{"compound": "orthorhombic Ba1 Ca1 Cu1 Si3", "space_group": "Fmmm, orthorhombic", "method": "r²SCAN", "calculated bandgap [eV]": 0.00}
{"compound": "monoclinic B5 Ba1 Na1 O9", "space_group": "P2₁/c, monoclinic", "method": "HSE", "calculated bandgap [eV]": 6.74}
{"compound": "orthorhombic Fe2 Ir1", "space_group": "Cmcm, orthorhombic", "method": "HSE", "remark": "not the ground state", "calculated bandgap [eV]": 0.00}
{"compound": "monoclinic Ca3 F7", "space_group": "C2/m, monoclinic", "method": "r²SCAN", "calculated bandgap [eV]": 1.65}
{"compound": "15R-ZnS", "space_group": "R3m", "method": "HSE", "calculated bandgap [eV]": 3.40, "lab value": "ZnS (zinc blende, F-43m): band gap = 3.68 eV (direct, bulk)"}
{"compound": "Mg2TiTa2O8", "space_group": "C2/c", "method": "HSE", "calculated bandgap [eV]": 1.42}
{"compound": "MgCu3In2", "space_group": "P-3m1", "method": "DFT-LDA", "calculated bandgap [eV]": 0.00}
{"compound": "orthorhombic In1 S4 Sn2", "space_group": "Cmmm, orthorhombic", "method": "r²SCAN", "calculated bandgap [eV]": 0.00}
{"compound": "orthorhombic As2 Ba9 Se6", "space_group": "Pnnm, orthorhombic", "method": "r²SCAN", "calculated bandgap [eV]": 0.95}
{"compound": "tetragonal Al1 Co2 Cu2 Ti2 Zn1", "space_group": "P4̄m2, tetragonal", "method": "r²SCAN", "calculated bandgap [eV]": 0.00}
{"compound": "tetragonal Mg1 Ni1 Pt2", "space_group": "P4/mmm, tetragonal", "method": "r²SCAN", "calculated bandgap [eV]": 0.00}
{"compound": "CoNi2Si4", "space_group": "R-3m", "method": "r²SCAN", "calculated bandgap [eV]": 0.00}
{"compound": "LaDyIn2O6", "space_group": "Pmn21", "method": "HSE", "remark": "4f levels left out", "calculated bandgap [eV]": 4.29}
{"compound": "triclinic Ca2 Cr1 P3", "space_group": "P1̄, triclinic", "system": "-3% biaxial strain in the (001) plane, other dimensions held", "method": "r2SCAN+rVV10", "calculated bandgap [eV]": 0.00}
{"compound": "tetragonal silver thiogallate", "system": "-1.5% biaxial strain in the (001) plane", "method": "HSE", "calculated bandgap [eV]": 2.25, "lab value": "unstrained AgGaS2 (chalcopyrite, I-42d): band gap = 2.55 eV"}
{"compound": "beta-TaNO", "space_group": "P2₁/c, monoclinic", "method": "SG4", "calculated bandgap [eV]": 1.90, "lab value": "band gap = 2.4 eV (powder, metal-loaded photocatalyst)"}
{"compound": "cubic H6 Rb3 Rh1", "space_group": "Fm3̄m, cubic", "system": "at 3 GPa", "method": "HSE", "calculated bandgap [eV]": 4.85}
{"compound": "trigonal Cd2 Mg2 Se1 Te3", "space_group": "P3m1, trigonal", "method": "HISS+SOC", "calculated bandgap [eV]": 2.06}
{"compound": "antifluorite lithium oxide", "system": "on the r2SCAN structure", "method": "DD-RSH-CAM", "calculated bandgap [eV]": 9.12, "lab value": "band gap = 8.0 eV"}
{"compound": "Ba3Cu2Sb4", "space_group": "C2/m", "method": "r2SCAN+rVV10", "calculated bandgap [eV]": 0.00}
{"compound": "CaLaAuZn", "space_group": "F-43m", "method": "optB86b-vdW", "calculated bandgap [eV]": 0.00}
{"compound": "orthorhombic As2 Cs1 Li1 Si1", "space_group": "Cmme, orthorhombic", "method": "r2SCAN+rVV10", "calculated bandgap [eV]": 1.12}
{"compound": "trigonal Ga2 Mg2 Te5", "space_group": "P3̄m1, trigonal", "method": "HSE06 with spin-orbit coupling", "calculated bandgap [eV]": 0.49}
{"compound": "hexagonal Mo1 P4 Ta2 W1", "space_group": "P6̄m2, hexagonal", "method": "HSE", "calculated bandgap [eV]": 0.00}